DFT results

r2SCAN predicts that YSiSe₃ (space group P2₁/c, No. 14) has a mean polar LO phonon energy of 23 meV. r2SCAN gives ThGeO4 (space group I41/amd) an energy of the self-trapped electron level below the conduction band edge of 2.33 eV, a stabilization energy due to electron self-trapping of 0.36 eV and an electron self-trapping energy at a metal or metalloid site of 0.36 eV. r2SCAN+rVV10 gives K₄Si(P₂S₆)₂ (space group C2/c, No. 15) an energy above hull (E_hull) of 0.0 meV atom⁻¹, an atomisation energy per atom of 3.68 eV atom⁻¹ and a calculated density of 2.17 g/cm³. r2SCAN with HSE06 band edges predicts that F_O in Bi₂Ge₃O₉ (space group P6₃/m, No. 176) (12i site at (0.08, 0.65, 0.6), under the growth conditions most favorable for the defect) has a formation energy (charge +1, Fermi level at VBM) of -1.77 eV and a formation energy (charge -1, Fermi level at VBM) of 4.10 eV. r2SCAN gives BaSe2O5 (space group P21/c) a principal EFG component Vzz at the Ba site of -7.11 ×10²¹ V/m², an EFG asymmetry parameter η at the Ba site of 0.74, a Ba NQCC (absolute value) of 40.6 MHz and a highest nuclear quadrupole resonance frequency of barium of 22.0 MHz. r2SCAN gives V₄ZnGeC₂ (space group P-6m2, No. 187) a principal EFG component Vzz at the Zn site of -6.83 ×10²¹ V/m², an EFG asymmetry parameter η at the Zn site of 0.00, a Zn NQCC (absolute value) of 20.1 MHz, a highest nuclear quadrupole resonance frequency of zinc of 6.04 MHz, a principal EFG component Vzz at the Ge site of -18.2 ×10²¹ V/m² and an EFG asymmetry parameter η at the Ge site of 0.00. r2SCAN gives MgZr₂Ir₉ (space group P4/mmm, No. 123) an average volume per atom of 15 Å³/atom. r2SCAN gives FrGaH₄ (space group P4₂/nmc, No. 137) an energy above hull (E_hull) of 0.0 meV atom⁻¹, a calculated density of 3.84 g/cm³ and a ΔEf with SOC of -0.250 eV atom⁻¹. r2SCAN+rVV10 gives the rock-salt MgO(100)/tetragonal MoO₂(001) interface (remark: this method missed its lab check) a static dielectric constant ε⊥ of the film perpendicular to its plane of 9.81. r2SCAN gives NiPt (space group C2/m, No. 12) a net magnetization of 0.6 μB per atom. As measured, Ni0.5Pt0.5 (alloy, Fm-3m) has a saturation moment per atom of 0.22 μB (average moment per atom). r2SCAN with HSE06 band edges gives Be_B in CaGaO(BO₃) (space group Ccc2, No. 37) a PL FWHM (300 K, electron capture, initial charge 0) of 0.91 eV. r2SCAN gives MgBeSi₂P₄ (space group I-4, No. 82) a largest electro-optic tensor element rij of 1.90 pm/V, a maximum n³r of 45.5 pm/V and a maximum n³r/ε with ε along the applied field of 4.44 pm/V. HSE06 predicts that Y₃LiAl₂ (space group P4/mmm, No. 123) (lattice parameters set to Sc₃LiAl₂ values) (remark: without LO-TO splitting) has a top zone-centre optical mode of 396 cm⁻¹. r2SCAN predicts that MgHfCuIn (space group P4mm) has a closest Mg–Cu contact distance of 2.73 angstrom, a closest Hf–Cu contact distance of 2.76 angstrom and a smallest indium–indium separation d_min of 3.12 angstrom. r2SCAN+D3(BJ) predicts that ordered Ga₀.₇₅Al₀.₂₅Sb (space group P3m1, No. 156) has an average volume per atom of 28 Å³/atom. r2SCAN predicts that a (210)-oriented surface of PdSn (space group Pnma, No. 62) has a γ_surf of 1.1 J/m^2.